Simulation summary

Cu2GeO3 in Cc by r²SCAN -> volume 12.4 Å³/atom
Mg5SSeTe3 in R3m, +2.4% uniaxial strain along [1-100] by r²SCAN -> hole mass (harmonic mean over directions) 0.551 m_e, energy relative to the unstrained cell 2.330 meV/atom, uniaxial stress, positive in tension 1.073 GPa
BeAg2GeS4 in I-42m by HSE06 -> lowest optical phonon at the zone centre (negative if imaginary) 53.91 cm⁻¹
RbLiPbSe2 in C2/m by r2SCAN+rVV10 -> energy above hull 42 meV/atom, cohesive energy 3.25 eV/atom, density 4.84 g/cm³, formation energy with spin-orbit coupling -1.032 eV/atom
I4/mmm Sr2TiO4(001) on Cmcm BaZnOS(010) by r2SCAN+rVV10 -> work of separation 0.425 J/m², shortest distance across 2.92 Å, interface dipole -0.568 eV
Sr2RhTaO6 in I4/m, substitutional lithium impurity at the strontium site, in the growth that favours it most by r2SCAN with HSE06 band edges (remark: further charges may be stable) -> formation energy with Fermi level in mid gap 0.68 eV
γ-Ca2GeO4, p-type transport by HSE06 + spin-orbit coupling -> Seebeck coefficient at 600 K (doping 1e+18 per cm³) 791 μV/K, Seebeck coefficient at 600 K (doping 1e+19 per cm³) 593 μV/K, Seebeck coefficient at 600 K (doping 1e+20 per cm³) 395 μV/K, Seebeck coefficient at 600 K (doping 1e+21 per cm³) 201 μV/K
Mg2Ga2S5, 2D form, two layers, parallel, S over a deeper S by rVV10 -> theoretical band gap 1.06 eV
Re5RuN2 in Pmm2 by r²SCAN -> formation energy -0.07 eV/atom
CrCu7 in Fm-3m by LDA -> density of states within about 0.4 eV of the Fermi level 0.417 states/eV per atom, spin polarisation near the Fermi level 0.93 %, largest spin moment on one atom 3.153 μB
Ca2GeB2O7 in P-421m, at 300 K by r²SCAN -> frequency below which heat is carried in 100 nm grains (50%) 95 cm-1, frequency below which heat is carried in 100 nm grains (90%) 237 cm-1
HfGeTe4 in Cmc21 by G0W0@r2SCAN -> theoretical band gap by G0W0 0.68 eV [expt.: band gap 0.6 eV (UV-vis-NIR absorption)]
Rb2CrCl5·H2O in Pnma by r2SCAN+U -> magnetic moment 0.00 μB/atom
ordered YSn0.75Si1.25 in C2 by HSE06 -> density of states within about 0.4 eV of the Fermi level 0.339 states/eV per atom
NaNbSeS in P63mc, at 300 K by r²SCAN -> lattice thermal conductivity (a) 14 W/(m K), lattice thermal conductivity (b) 14 W/(m K), lattice thermal conductivity (c) 3.2 W/(m K)
BaAsSe2 in C2 by r2SCAN+rVV10 -> elastic constant (C11) 67.1 GPa, elastic constant (C12) 12.6 GPa, elastic constant (C13) 19.8 GPa, elastic constant (C22) 71.9 GPa, elastic constant (C23) 11.7 GPa, elastic constant (C33) 58.4 GPa
TaV3Ru4 in R-3m by r²SCAN -> plasma frequency 4.02 eV, rms Fermi velocity 3.29 ×10⁵ m/s, resistivity times mean free path 11.5 ×10⁻¹⁶ Ω m², lowest plasma frequency 3.34 eV, highest plasma frequency 4.32 eV, resistivity times mean free path along best axis 9.86 ×10⁻¹⁶ Ω m²
Cr2Ru in Fd-3m by r²SCAN -> shear modulus 128 GPa, Young's modulus 331 GPa, Poisson ratio 0.30, density 9.40 g/cm³, hydrostatic bulk modulus 274 GPa, universal anisotropy index 0.20
Y2PdZn3Ga4 in P-4m2 by r²SCAN -> elastic constant (C11) 135 GPa, elastic constant (C12) 56.0 GPa, elastic constant (C13) 79.4 GPa, elastic constant (C33) 144 GPa, elastic constant (C44) 45.1 GPa, elastic constant (C66) 42.8 GPa
RbSr2IO6 in R-3 by r²SCAN -> quadrupole coupling size (Sr) 43.1 MHz, highest NQR line (Sr) 7.19 MHz, field gradient Vzz (I) -0.47 ×10²¹ V/m², field gradient's asymmetry (I) 0.00, quadrupole coupling size (I) 7.90 MHz, highest NQR line (I) 2.37 MHz
glassy Ge35As33Se32 by r2SCAN+rVV10 (remark: a learned potential made the glass) -> density 4.80 g/cm³
C3H5F5N2Ti in P-1 by r2SCAN+rVV10 -> electrons per atom (filled shells, H 1s) 0.6, band centre from the valence band top (filled shells, H 1s) -7.15 eV, electrons per atom (filled shells, F 2p) 5.5, band centre from the valence band top (filled shells, F 2p) -3.92 eV
InGa2AlSb2As2 in Cm, -1% uniaxial strain along [001] by SCAN -> theoretical smallest direct gap 0.330 eV
cubic K2Sn2O3, (100)-oriented surface, outermost layer half a plane of K4O2, subsurface O by r²SCAN (remark: The ionisation energy lies outside the usual range, so it may be wrong) -> surface energy 0.55 J/m2
Na2Mn(SO4)2·4H2O in P21/c by r2SCAN+U (remark: without LO-TO splitting) -> highest zone-center phonon 3524 cm-1
ZnNi2O3(O2) in C2/m by r2SCAN+U -> magnetic moment 0.00 μB/atom
Co4Fe2AlGa in P4/mmm, 1 + 1 superlattice by HISS -> density of states within about 0.4 eV of the Fermi level 0.392 states/eV per atom, spin polarisation near the Fermi level -41.03 %, largest spin moment on one atom 3.247 μB
UGa2 in P6/mmm by r²SCAN -> reflectance (450 nm) 48 %, reflectance (550 nm) 52 %, reflectance (633 nm) 52 %, reflectance (650 nm) 51 %
Cd3PbTe4 in P-43m by r²SCAN -> Poisson's ratio (Hill average) 0.447, longitudinal speed of sound in a polycrystal 2.689 km/s, transverse speed of sound in a polycrystal 0.831 km/s, elastic Debye temperature 83.60 K
In6MoO12 in R-3 by DD-r2SCANH -> theoretical smallest direct gap 4.062 eV
A15 Ti3Pd, (100)-oriented surface by RPBE -> adsorption energy of H by RPBE -0.98 eV, adsorption energy of S by RPBE -3.334 eV, adsorption energy of H less that of S by RPBE 2.36 eV
Ta3Ir5 in Pbam by PBEsol -> density of states within about 0.4 eV of the Fermi level 0.670 states/eV per atom